First-principles data

| Crystal | Symmetry | System | Method | Remark | Result | measured |
|---|---|---|---|---|---|---|
| SnTe2 | Ibam | - | r2SCAN+rVV10 | - | density of states at the Fermi energy including spin-orbit interaction 0.017 per eV per atom | - |
| AlIn2O6Sc | R3 | - | r2SCAN | - | spontaneous polarization Ps 83.8 μC/cm2; barrier height for polarisation switching, upper bound 90.0 meV/atom; upper bound on the polar well depth 54.2 meV/atom; upper limit on the intrinsic ferroelectric switching field Esw 51.3 MV/cm; energy of the nonpolar reference structure relative to the polar phase 54.2 meV/atom | - |
| Ca4Ag2AuBi | R-3m | - | vdW-DF-cx | - | mean atomic volume 25.2 Å³ per atom | - |
| As2DyK3S8 | C2/c | - | r2SCAN+rVV10 | - | elastic stiffness C44 8.0 GPa; elastic stiffness C55 14.7 GPa; elastic stiffness C66 10.3 GPa; elastic stiffness C15 3.6 GPa; elastic stiffness C25 1.8 GPa; elastic stiffness C35 10.7 GPa | - |
| hexagonal RuScSi | - | - | PBEsol | - | calculated E_gap 0.00 eV | RuScSi (Pnma): band gap = 0 eV (a metal, no gap) |
| BiTe2Tl | R-3m | - | optB88-vdW | - | enthalpy of formation -0.30 eV atom⁻¹ | - |
| Al2Cu2STe3 | C2 | - | r2SCAN+rVV10 | without LO-TO splitting | highest-frequency Γ mode without LO–TO splitting 392 1/cm | - |
| BiInS | C2/m | n-type carriers | HSE06 with spin–orbit coupling | - | peak thermoelectric power factor per relaxation time at 600 K for a thermopower magnitude of 100 μV/K or more 8.9 ×10¹⁰ W/(m K² s); peak thermoelectric power factor per relaxation time at 900 K for a thermopower magnitude of 100 μV/K or more 16 ×10¹⁰ W/(m K² s) | - |
| Cu2FeO6Sb | Ibca | - | r2SCAN+U | - | mean atomic volume 11.0 Å³ per atom | - |
| I4mm Pb2ZrTiO6(100) [perovskite (110)] on top of Fm-3m Rb2Se(110) | - | - | r2SCAN+rVV10 | - | work of separation (WoS) 0.921 J m-2; shortest film–substrate distance 2.71 angstrom; interfacial dipole 1.83 eV | - |
| Bi3Pd4SbSr2 | P-4m2 | - | r2SCAN+rVV10 | - | magnitude of e²qQ/h at the Sb site 182 MHz; position of the highest-frequency peak in the antimony NQR spectrum 54.7 MHz | - |
| AlCu2InTe4 | I-42m | nickel substituting for copper | r2SCAN+rVV10 with HSE06 band edges | further charges may be stable | transition level ε(+/0) measured from the VBM 0.41 eV; transition level ε(+/0) measured down from the CBM 0.78 eV; transition level ε(0/−) measured from the VBM 1.10 eV; transition level ε(0/−) measured down from the CBM 0.09 eV | - |
| Chevrel-phase Mo6S8U | - | - | r2SCAN | - | U 6d partial density of states at the Fermi level per eV per U atom 0.094; U 5f partial density of states at the Fermi level per eV per U atom 2.51; Mo 4d partial density of states at the Fermi level per eV per Mo atom 0.42; S 3p partial density of states at the Fermi level per eV per S atom 0.12 | - |
| amorphous Ti64Hf14Nb13Si9 oxide | - | - | r2SCAN+rVV10 | a learned potential made the glass; this method failed its lab check; its conductivities tend to be low | AF thermal conductivity at 100 K 0.444 W/mK; AF thermal conductivity at 150 K 0.649 W/mK; AF thermal conductivity at 200 K 0.801 W/mK; AF thermal conductivity at 250 K 0.912 W/mK; AF thermal conductivity at 400 K 1.10 W/mK; AF thermal conductivity at 500 K 1.16 W/mK | - |
| gaspéite (CNiO3) | - | - | r2SCAN+U | - | highest lattice vibrational frequency 1565 1/cm; highest longitudinal-optic mode frequency at the Brillouin zone centre 1565 1/cm; ⟨ωph⟩ 587 1/cm; θD (from mean phonon frequency) 1125 K; widest gap in the phonon density of states 312 1/cm; zero-point vibrational energy 109.1 meV/atom | - |
| TlAsS2O8 | R-3 | - | r2SCAN | - | conduction-band effective mass parallel to the ab plane 3.3 m_0; me*[001] 2.2 m_0 | - |
| CuF6Sb | R-3 | - | HSE06 | - | largest atomic spin magnetic moment 0.000 μB | - |
| PdPt6Rh5 | Immm | - | r2SCAN | - | N(EF) 1.51 per eV per atom | - |
| Rb3Bi5Cu2S10 | Pnnm | - | r2SCAN+rVV10 | - | me*[001] 0.17 m_0; effective electron mass in the a direction 22 m_0 | - |
| Cd2SeS | I-42d | - | HSE06 with spin–orbit coupling | - | intrinsic carrier concentration ni at T = 900 K 5.6e+14 cm^-3 | - |
| VIr contact on ZnO(0001) | - | - | r2SCAN | - | specific interface energy γi -0.73 J m-2 | - |
| Y2AlSi2 | Immm | - | r2SCAN | - | phonon energy at which the cumulative resistivity at 77 K reaches 50% of its total 19 meV | - |
| As2Rb3Sc | Ibam | - | r2SCAN+rVV10 | - | E_above_hull 0.0 meV/atom; cohesion energy 2.99 eV atom⁻¹; density 3.44 g/cm3 | - |
| Pd5AuAs2 | Immm | - | r2SCAN | - | elastic stiffness C44 53.1 GPa; elastic stiffness C55 12.7 GPa; elastic stiffness C66 50.4 GPa | - |
| Zn(C3H2O2N3)(HCO2) | Pca21 | - | TASK | - | calculated Eg,dir^TASK − Eg,fund^TASK 0.00 eV | - |
| amorphous SiO2 | - | Ni on Si's site, mean over sites | HSE06 | this method missed its lab check; a learned potential made the glass; HSE06 spreads holes too much in silica | vertical trap level above the valence band edge for q = -1 → -2 6.59 eV; unrelaxed charge transition level, energy below E_CBM, -1 → -2 in the -1 geometry 0.90 eV; vertical trap level above the valence band edge for q = -2 → -1 4.10 eV; unrelaxed charge transition level, energy below E_CBM, -2 → -1 in the -2 geometry 3.39 eV | - |
| HgNi2Tm6 | Immm | - | r2SCAN | 4f moments left out | net magnetic moment μ 0.00 μB/atom | - |
| MgHgZn2S4 | R3m | -2.4% biaxial strain in the (0001) plane | r2SCAN | - | mean atomic volume 21.2 Å³ per atom | - |
| Ag2S3Sc2Se5Ti2 | Cm | - | PBEsol | - | ΔE_mix vs. Imma ScAgTiS4 and Imma ScAgTiSe4 9.268 meV/atom | - |
| FO4RhS | P-1 | valence-band holes | r2SCAN with spin–orbit coupling | The undoped crystal's own electrons and holes change the coefficient by 10 μV/K or more up to 10¹⁸ per cm³ at 900 K, and the second set's often at heavier doping and lower temperature too. Those values hang on the gap, and on giving electrons and holes the same relaxation time. r2SCAN usually makes a gap too narrow. HSE06 gives these bands a gap of 3.23 eV | thermoelectric power (TEP) at 300 K with doping of 1e+18 per cubic centimetre 750 μV/K; thermoelectric power (TEP) at 300 K with doping of 1e+19 per cubic centimetre 552 μV/K; thermoelectric power (TEP) at 300 K with doping of 1e+20 per cubic centimetre 356 μV/K; thermoelectric power (TEP) at 300 K with doping of 1e+21 per cubic centimetre 170 μV/K | - |
| amorphous Nd0.9La0.1O1.5–4H-SiC interface | - | - | dielectric-dependent PBE0 | a learned potential made the glass; 4f levels left out | calculated band-gap energy of the gate insulator 4.944 eV | - |
| Sr2AlNbO6 | Fm-3m | - | r2SCAN+D3(BJ)+SOC | - | calculated E_gap 3.48 eV | - |